DFT results

At the HSE06+D3 level, Sr2Cd3I10 (strontium cadmium iodide) (C2/m) shows a total magnetic moment per atom of 0.00 Bohr magnetons per atom. According to r²SCAN+rVV10, zinc-blende silver monoiodide has an atomic volume of 34.6 Å3/atom. When it is measured, the volume is 34.31 Å³/atom (diffraction). At the HSE06 level, Hf3TiO8 (Pmm2) (remark: doubtful: it includes the strain energy of another functional's geometry) shows an energy relative to the Immm ordering of 3.657 meV atom⁻¹. At the LDA level, Au (Fm-3m) (+2% biaxial strain in the (001) plane, other dimensions held) shows a density of states within about 0.2 eV of the Fermi energy of 0.293 states/eV per atom, a Fermi velocity averaged over the Fermi surface of 13.16 10⁵ m/s, a direction-averaged Drude plasma frequency of 8.720 eV, an intraband plasma energy for polarisation parallel to the basal plane of 8.723 eV, an ω_p ∥ c of 8.715 eV and a direction-averaged ρλ of 8.594 10⁻¹⁶ Ω m². In experiments on unstrained Au (Fm-3m), the plasma energy is 9 eV (Drude, interband term separate) and the plasma energy is 9 eV. According to PBE, BeCr2O4 (Fd-3m) has a largest local moment of 2.19 μ_B, a magnetization of 0.00 T and an energy of the lowest non-ferromagnetic order relative to the ferromagnetic state of -254 meV per magnetic atom. In the lab, BeCr2O4 (olivine, Pnma) shows an ordered moment of 2.8 μB (for Cr, Cr II site, neutron diffraction). At the r²SCAN, from the optical spectrum level, CaNiCd2 (Cmcm) shows a plasma frequency ω_p of the free electrons of 4.72 eV. At the LDA level, fluorite CdF2 (Fm-3m) (+0.8% biaxial strain in the (001) plane) shows an electron effective mass m* of 0.36 m_0. In the lab, unstrained CdF2 (Fm-3m) shows an electron mass of 0.4 m_e. According to rev-vdW-DF2, TlHg2AuO4 (thallium mercury gold oxide) (P-1) has a calculated density of 10.44 g/cm³. At the r2SCAN level, Ba2LuNbO6 (barium lutetium niobium oxide) (C2/m) shows an electronic dielectric permittivity ε_el (r2SCAN meta-GGA) of 4.54. According to r2SCAN, Sr3SnSe2S2 (Fmm2) has an atomic volume of 28.8 Å3/atom. According to r2SCAN, CsCr3Sb5 (cesium chromium antimonide) (Amm2) has a largest local moment of 3.05 μ_B, a magnetization of 0.00 T, an absolute spin polarisation at the Fermi level of 0.0 % and an energy of the lowest non-ferromagnetic order relative to the ferromagnetic state of -171 meV per magnetic atom. At the r²SCAN+rVV10 level, CsMnCu3As2 (cesium manganese copper arsenide) (P2_1/m) shows a ΔE_f of -0.30 eV atom⁻¹. According to PBEsol, CaRu2P2 (calcium ruthenium phosphide) (I4/mmm) has a density of states within about 0.2 eV of the Fermi energy of 0.286 states/eV per atom, a direction-averaged Drude plasma frequency of 4.215 eV, an intraband plasma energy for polarisation parallel to the basal plane of 3.879 eV, an ω_p ∥ c of 4.817 eV, a direction-averaged ρλ of 17.38 10⁻¹⁶ Ω m² and a basal-plane resistivity scaling figure of merit (ρ_0λ) of 20.37 10⁻¹⁶ Ω m². At the r²SCAN, for the best-conducting or the mean polarisation level, Li3MgPt2Ge2 (lithium magnesium platinum germanide) (P-4m2) shows a lowest plasmon energy ħω_p (highest-conductivity or averaged polarization) of 2.55 eV. At the HSE06 level, K4BaBi2 intermetallic (R-3m) shows a computed smallest direct band-gap energy E_g,dir of 0.72 eV. At the PET-OMAD-S (machine-learned potential) level, Lu3PbC (Pm-3m) shows a bulk modulus B of 88 GPa. At the PBEsol level, MgZnSe2 (R-3m) (remark: doubtful: the gap is so narrow that the bands may be inverted) shows a hole conductivity effective mass (directional harmonic mean) of 0.522 m_0. At the PBE level, SrGaSnH (strontium gallium tin hydride) (P3m1) (biaxially strained by +0.8% in the (0001) plane) shows a computed E_gap of 0.31 eV. According to PBEsol, In2Sn (Fm-3m) has a ΔE_f of 0.06 eV atom⁻¹. According to revTPSS, HfPtSi (hafnium platinum silicide) (F-43m) has an atomic volume of 18.3 Å3/atom. Experiment gives HfPtSi (Pnma) a volume of 15.91 Å³/atom (diffraction). At the PBEsol level, Ti3SiO8 (P-4m2) shows an atomic volume of 22.3 Å3/atom. According to BKS (force field), β-cristobalite silicon(IV) oxide (I-42d) (biaxially strained by -1.5% in the (001) plane) (remark: doubtful) has a strain energy of 0.680 meV atom⁻¹ and an average in-plane normal stress (+ tensile, − compressive) of -0.312 GPa. At the r²SCAN+rVV10 level, Tl2SrO4 (Fd-3m) shows a bulk modulus B of 112 GPa. According to optB86b-vdW, Ba4Sb5Br2 (I4/mmm) has a ΔE_f of -1.22 eV atom⁻¹.